MgSe (P4/nmm, #129)
functional: r2SCAN+rVV10
magnetic moment per atom: 0.0 μB per atom

Y₅FeAu₂ (Pbam, #55)
functional: r2SCAN meta-GGA
magnetic moment per atom: 0.0 μB per atom

Y₂NiAuC (P4/mmm, #123)
functional: r2SCAN meta-GGA
spectral width of the hyperbolic regime: 0.00 eV
average imaginary part of the interband relative permittivity (800–2500 nm): 21

CaAu2O4 (I41/a), holes
functional: r2SCAN with spin–orbit coupling
maximum power factor divided by relaxation time at 300 K: 9.3 ×10¹⁰ W/(m K² s)
maximum power factor divided by relaxation time at 600 K: 20 ×10¹⁰ W/(m K² s)
maximum power factor divided by relaxation time at 900 K: 25 ×10¹⁰ W/(m K² s)

LaRh2IrAl4 (R-3m)
functional: r2SCAN meta-GGA
PDOS(EF) of lanthanum 5d orbitals per eV per atom of La: 0.75
PDOS(EF) of lanthanum 4f orbitals per eV per atom of La: 0.070
PDOS(EF) of rhodium 4d orbitals per eV per atom of Rh: 0.32
PDOS(EF) of iridium 5d orbitals per eV per atom of Ir: 0.19
PDOS(EF) of aluminum 3p orbitals per eV per atom of Al: 0.22

Ca₂ZnRhO₆ (P2₁/c, #14)
functional: r2SCAN meta-GGA
mean atoms-in-molecules (AIM) basin volume for Ca: 11.2 Å³
mean atoms-in-molecules (AIM) basin volume for Zn: 8.3 Å³
mean atoms-in-molecules (AIM) basin volume for Rh: 9.6 Å³
mean atoms-in-molecules (AIM) basin volume for O: 12.3 Å³

WIrB₄ (P6̄m2, #187)
functional: r2SCAN meta-GGA
TDDFT absorption depth at 30.4 nm: 22.9 nm
TDDFT absorption depth at 58.4 nm: 5.7 nm
reflectivity at 30.4 nm (TDDFT): 0.98 %
reflectivity at 58.4 nm (TDDFT): 45.9 %

La₃In₂Sn (P3̄m1, #164)
functional: r2SCAN meta-GGA
principal EFG component Vzz at the In site: -3.52 ×10²¹ V/m²
asymmetry parameter η of the In EFG tensor: 0.00
magnitude of CQ(In): 65.7 MHz
highest NQR transition frequency for In: 10.9 MHz
principal EFG component Vzz at the Sn site: 8.77 ×10²¹ V/m²
asymmetry parameter η of the Sn EFG tensor: 0.00

La₂Au₃ZnAl₄ (P4̄m2, #115)
functional: r2SCAN meta-GGA
shortest Au–Al bond length: 2.54 angstrom
shortest Zn–Al bond length: 2.61 angstrom
shortest La–Al bond length: 3.35 angstrom

Na2InGaO4 (P2/m)
functional: r2SCAN meta-GGA
ΔEf: -1.9 eV/atom

LaPt₂SnSi (P4/nmm, #129)
functional: r2SCAN meta-GGA
remark: has imaginary modes
maximum imaginary frequency in the phonon spectrum (given as negative): -53 cm-1
maximum phonon frequency: 367 cm-1

BaSn₃S₄ (Pm, #6)
functional: r2SCAN+rVV10
46 component of the elastic stiffness tensor in Voigt notation: -0.6 GPa

Rb₃Ag₂SrF₉ (C2/m, #12)
functional: HSE06 hybrid DFT
calculated Eg: 0.8 eV

Ca₂SnO₄ (Pbam, #55), Al-on-Sn substitution
functional: r2SCAN with HSE06 band edges
double donor level (+/2+) above Ev: 0.61 eV
double donor level (+/2+) below Ec: 3.89 eV
donor level (0/+) above Ev: 0.89 eV
donor level (0/+) below Ec: 3.61 eV

diamond cubic Si (Fd-3m), As on Si's site next to B on Si's site
functional: HSE06 hybrid DFT
defect magnetic moment μ in the q = 0 state: 0 Bohr magnetons

MgZnNa₄Si₂Se₈ (Amm2, #38)
functional: DFT (PBEsol)
mean atomic volume: 27 Å3/atom

C11H17N3O3 (Pc)
functional: r2SCAN+rVV10
mean atomic volume: 8 Å3/atom

amorphous As₀.₄₅Te₀.₂₉Se₀.₂₆
functional: r2SCAN+rVV10
remark: a learned potential made the glass; its conductivities tend to be high
Cahill-Pohl minimum thermal conductivity at 300 K: 0.26 W/(m·K)
high-temperature k_min from the Cahill model: 0.26 W/(m·K)
longitudinal sound speed cL: 2.24 km/s
shear sound velocity: 1.18 km/s

Ti4CuAl (P4/mmm)
functional: DFT (PBEsol)
mean atomic volume: 16 Å3/atom

Ba₃SrAg₄ (Pmm2, #25)
functional: r2SCAN meta-GGA
compression modulus: 24 GPa

Cr₃B₄ (Immm, #71)
functional: MS2
lattice parameter along the a axis: 2.946 angstrom
lattice constant b: 2.983 angstrom
unit cell dimension c: 12.804 angstrom
experiment: a = 2.952, b = 2.986, c = 13.02 Å (diffraction, on the paper's own axes)

ZrPd₇ (I4/mmm, #139)
functional: r2SCAN meta-GGA
11 component of the elastic stiffness tensor in Voigt notation: 235 GPa
12 component of the elastic stiffness tensor in Voigt notation: 149 GPa
13 component of the elastic stiffness tensor in Voigt notation: 154 GPa
33 component of the elastic stiffness tensor in Voigt notation: 238 GPa
44 component of the elastic stiffness tensor in Voigt notation: 92.1 GPa
66 component of the elastic stiffness tensor in Voigt notation: 93.8 GPa

Mg₂SiGeSe₆ (R3, #146)
functional: HSE12s
mean atomic volume: 22 Å3/atom

CaAg₄F₆ (P1, #1)
functional: r2SCAN shifted to the HSE06 gap
principal index of refraction at λ = 589 nm with vibration direction 32° from c: 1.82
n (λ = 589 nm, E at 39° to b): 1.83
refractive index for 589 nm light polarised at an angle of 24° to the a-axis: 1.84

Mg4B2S6O25 (P-3)
functional: r2SCAN shifted to the HSE06 gap
absorption threshold for vertical transitions at α = 1 μm⁻¹: 9.42 eV
calculated energy difference ΔE (absorption onset minus band gap): 1.20 eV
absorption threshold for vertical transitions at α = 10 μm⁻¹: 10.21 eV
direct-transition absorption coefficient α(589 nm): 0.00 per μm
theoretical maximum power conversion efficiency of a 0.5 μm thick solar cell from direct absorption: 0.0 %

Rb2KAlAs2 (Ibam)
functional: r2SCAN+rVV10
mh* (∥ c): 0.66 mₑ
a-axis hole mass mh,a: 1.1 mₑ
hole effective mass along b: 17 mₑ

La3SnSb2 (Immm)
functional: r2SCAN+rVV10
plasma energy: 3.06 eV
vF,rms: 4.72 ×10⁵ m/s
product of resistivity and mean free path: 25.8 ×10⁻¹⁶ Ω m²
ħω_p,min: 2.40 eV
largest principal plasma frequency: 3.42 eV
ρλ along the most favorable axis: 21.3 ×10⁻¹⁶ Ω m²

PtInGa (P4/nmm)
functional: DFT (PBEsol)
ΔEf: -0.5 eV/atom

Lu3Ir2Ge3 (Cmcm)
functional: r2SCAN meta-GGA
average imaginary part of the interband relative permittivity (800–2500 nm): 27

monolayer MoTe₂ in contact with Ti (112̄0)
functional: r2SCAN+rVV10 with HSE06 band edges
remark: the sheet didn't stay whole; this method failed a lab check: a barrier's change between two contacts, against spectra
Schottky barrier height for electrons: 0.891 eV
Schottky barrier height for holes: 0.485 eV

R-3 MgTiO3(0001) on P63/mmc WSe2(0001)
functional: r2SCAN+rVV10
separation work: 0.422 J/m²
minimum atom–atom distance between film and substrate: 2.95 angstrom
interface dipole barrier: 0.241 eV

Sc₁₆Cu₃₂Ga₁₅Ge (Im3̄m, #229)
functional: r2SCAN meta-GGA
calculated Eg: 0.0 eV